Formula & Symmetry & Case & Theory & Remark & Result & expt. \\
\hline
BiB2O4(OH) & P31 & - & r2SCAN & - & constant-volume specific heat (Cv, 298 K) 0.394 kJ/(kg K) & - \\
Cs2LiVO4 & Cmc21 & - & r2SCAN & - & calculated electronic band gap 4.4 eV & optical gap 3.7 eV (at an unstated temperature, by diffuse reflectance, on a polycrystalline sample) \\
Ba1 Ga3 Pd2 & Cmcm & - & r2SCAN & - & unscreened plasma energy of the conduction electrons 3.69 eV; lowest principal unscreened plasma frequency 3.63 eV; lowest-energy plasmon 11.86 eV; plasmonic quality factor −ε1/ε2 at 633 nm 0.15; percentage of solar radiation absorbed by an opaque slab 41 %; light transmittance τv of a 10 nm layer 27 % & - \\
Al1 Au6 Cu2 & P42/mnm & - & r2SCAN & - & E_form -0.1 eV/atom & - \\
Fe1 Nb4 S8 & C2/m & - & r2SCAN+rVV10 & - & E_form -1.2 eV/atom & - \\
RbMg4P2As & P4/mmm & - & HSE06 & - & lowest zone-centre optic mode frequency (negative when imaginary) 29.11 1/cm & - \\
F4 Fe1 K1 & Cmcm & - & r2SCAN+U & has imaginary modes & largest imaginary phonon frequency -41 1/cm; frequency of the highest phonon mode 629 1/cm; highest Γ-point LO phonon wavenumber 626 1/cm & - \\
W6O15N & Pm & wavelength: 555, thickness: 200 & PBEsol & - & minimum principal-axis plasma energy ħω_p,min 0.96 eV; intermediate-to-maximum principal plasma frequency ratio 0.69; spectral width of the transparent region above the lowest plasmon frequency 0.74 eV; R at 555 nm 19 %; plasmonic quality factor −ε1/ε2 at 555 nm 0.00; L* colour parameter 51 & - \\
Mg2 N4 Ta1 Zr1 & Cmmm & - & r2SCAN+SOC & - & density of states within about 0.4 eV of the Fermi energy 0.111 states/eV per atom & - \\
MgMn2Pt3 & P4/mmm & - & r2SCAN & - & electric field gradient Vzz at Mg -0.68 ×10²¹ V/m²; quadrupole asymmetry parameter for magnesium 0.00; magnitude of e²qQ/h at the Mg site 3.28 MHz; highest Mg NQR frequency 0.985 MHz; electric field gradient Vzz at Mn -2.19 ×10²¹ V/m²; quadrupole asymmetry parameter for manganese 0.00 & - \\
amorphous silicon-nitrogen-hydrogen (64 at.% Si, 31 at.% N and 5 at.% H, 2.608 g/cc) & - & - & r2SCAN+rVV10 & a learned potential made the glass; this method failed its lab check; its conductivities tend to be low & kAF (T = 300 K) 0.861 W/(m K); α(300 K) 0.455 mm²/s & - \\
Ge1 In2 S4 & Pnma & In interstitial (In_i), Δμ at the growth limit of lowest defect ΔHf & r2SCAN with HSE06 band edges & - & formation energy at the VBM for charge state +3 0.01 eV & - \\
M'-type YTaO4 & - & -1% biaxial strain parallel to (010) & r2SCAN & - & lowest zone-centre optic mode frequency (negative when imaginary) 121.3 1/cm; orientationally averaged electronic relative permittivity εr,∞ 4.301; n∞ (orientational average) 2.074 & - \\
O4 Pu1 Sr1 & R-3m & (11-20) surface plane, 7.8 Å thick & LDA+U & doubtful: it includes the strain energy of another functional's geometry & γ_surf 0.9 J/m2 & - \\
Mn1 O8 Ta1 V2 & Cmmm & - & r2SCAN+U & - & μ0M 0.56 T & - \\
Bi2 Cs2 Np1 S6 & C2/m & - & r2SCAN+rVV10 shifted to the HSE06 gap & - & zero-frequency electronic refractive index 2.42; ε∞ 5.88; optical constant n at 589 nm 2.59; long-wavelength birefringence 0.231; birefringence at 589 nm 0.309; photon energy at which the direct absorption coefficient reaches 1 μm⁻¹ 2.57 eV & - \\
Au1 Nb1 & Pmma & at the lattice parameters of NbPt & SevenNet-0 (machine-learned potential) & - & lowest zone-centre optic mode frequency (negative when imaginary) 45.16 1/cm & - \\
Au1 In1 Pd6 & C2/m & - & r2SCAN & - & electric field gradient Vzz at In 0.62 ×10²¹ V/m²; magnitude of e²qQ/h at the In site 11.5 MHz; highest In NQR frequency 1.92 MHz & - \\
Cu1 Rh3 Ti2 & P-3m1 & (10-10) surface plane, 3.7 Å thick & SOGGA & - & calculated electronic band gap 0.0 eV & - \\
As2 Bi1 Y3 & P-3m1 & - & r2SCAN+D3(BJ)-ATM & - & V/N 26 Å³/atom & - \\
Cs2SrZn2S4 & C2/m & - & r2SCAN & - & orientationally averaged electronic relative permittivity εr,∞ 4.123; n∞ (orientational average) 2.031 & - \\
ordered Mg0.75Zn0.25Ga & P-1 & neutral Ga antisite on the Zn site (Ga_Zn), supercell of 32 atoms & r2SCAN & - & density of states within about 0.4 eV of the Fermi energy 0.333 states/eV per atom & - \\
Mo3S4 & R-3 & (11-20) surface & r2SCAN & - & γ_surf 0.6 J/m2 & - \\
RbK2VF5 & Immm & - & HSE06 & - & calculated electronic band gap 2.8 eV & - \\
Ca1 F7 Ta1 & P21/m & - & r2SCAN & - & V/N 12 Å³/atom & - \\
K2Cr2O7 & C2/c & - & r2SCAN & - & electric field gradient Vzz at K -0.60 ×10²¹ V/m²; quadrupole asymmetry parameter for potassium 0.17; magnitude of e²qQ/h at the K site 0.869 MHz; highest K NQR frequency 0.437 MHz; electric field gradient Vzz at Cr 3.30 ×10²¹ V/m²; quadrupole asymmetry parameter for chromium 0.28 & - \\
TiVNi2Si4 & P4/mmm & P4/mmm order with 67% unlike pairs & MS0 & doubtful: it includes the strain energy of another functional's geometry & energy measured from that of the P4/mmm ordering with an unlike-pair fraction of 33% 12.93 meV/atom & - \\
Al2 Ru1 Ti1 & F-43m & +2.25% biaxial strain parallel to (111) & GLLB-SC & - & harmonic average of the effective mass of holes over crystal directions 0.644 m0 & - \\
ordered Ba0.2Sr0.8O & R-3m & temperature: 300 & Boltzmann equation in r2SCAN & - & direction-averaged lattice contribution to the thermal conductivity at room temperature from Boltzmann transport theory at the r2SCAN level 4.66 W/(m K); r2SCAN phonon thermal conductivity κph in the direction of poorest heat conduction at room temperature 4.17 W/(m K); lattice thermal conductivity anisotropy κ_max/κ_min at room temperature (r2SCAN) 1.18; r2SCAN average phonon linewidth-to-frequency ratio at room temperature 3.4 %; proportion of κL due to wave-like phonon tunnelling at room temperature (Boltzmann equation, r2SCAN) 7.22 % & - \\
InSe(0001) (R3m)/Ca5P3O12F(11-20) (P63/m) interface & - & - & r2SCAN+rVV10 & - & ideal work of separation 0.274 J/m2; shortest nearest-neighbour distance across the interface 2.91 Å; interface dipole 0.211 eV & - \\
Ge1 Lu3 S2 & Immm & (010) surface plane & r2SCAN & - & WF 2.9 eV & - \\
Nb2 Se6 V1 & P-1 & - & r2SCAN+rVV10 & - & 24 component of the elastic stiffness tensor in Voigt notation -1.7 GPa; 25 component of the elastic stiffness tensor in Voigt notation 0.5 GPa; 26 component of the elastic stiffness tensor in Voigt notation -0.5 GPa; 34 component of the elastic stiffness tensor in Voigt notation -18.9 GPa; 35 component of the elastic stiffness tensor in Voigt notation 0.5 GPa; 36 component of the elastic stiffness tensor in Voigt notation -1.0 GPa & - \\